compound  symmetry  system  expt.  method  volume [Å³ per atom]
Ti4C  Cmmm  -  -  r²SCAN  15.1
Zr2NiAs  No. 11  -  -  r²SCAN  17.6
Mn2Au3  No. 139  -  -  GGA-PBEsol  15.9
Sm4MgGa6Al6  No. 229  -  -  r²SCAN  19.9
Nb2SiC  P63/mmc  +2% biaxial strain in the (0001) plane  -  PET-OMAD-S (machine-learned potential)  14.0
TaPd2  No. 71  -  volume = 15.36 Å³/atom (diffraction)  optB88-vdW  15.8
Cs4K3GaAs2  C2/m  -  -  r²SCAN  62.3
LN-type ZnSnO3  -  -  -  rigid-ion Morse (force field)  11.0
NdMgNi4  No. 216  -  -  r²SCAN  14.4
Zn0.633Cr0.367Te  F-43m  random alloy  -  r2SCAN+rVV10  28.7
NaCaTiTaO6  No. 7  -  -  r²SCAN  11.4
CaLaCuSe3  Pnma  -  -  r2SCAN+rVV10  23.7
LaYAgSn  F-43m  -  -  r²SCAN  27.4
HfZrPtSe6  No. 156  -  -  rVV10  24.7
ordered Ga0.75Al0.25P0.25As0.75  No. 156  -  -  PET-OMat-S+D3(BJ) (machine-learned potential)  22.2
AgCuAl2Te4  No. 82  -  -  r2SCAN+rVV10  28.6
MgNb8O14  No. 55  -  -  r²SCAN  11.8
MnCr2O8  No. 147  -  -  r2SCAN+U+rVV10  12.9
V2Al  Cmcm  +2% biaxial strain in the (010) plane  -  GGA-PBEsol  13.8
MnVAsO6  P-31c  -  -  r2SCAN+U  10.5
Cs2AcNp3O12  C2/m  -  -  r2SCAN+U  18.0
BiHf7Zr8O32  No. 111  -  -  r²SCAN  11.4
C4H4N8O2  No. 14  -  volume = 10.03 Å³/atom (153 K, diffraction)  rVV10  9.9
monoclinic KYbW2O8  -  -  -  HSE06+D3  12.6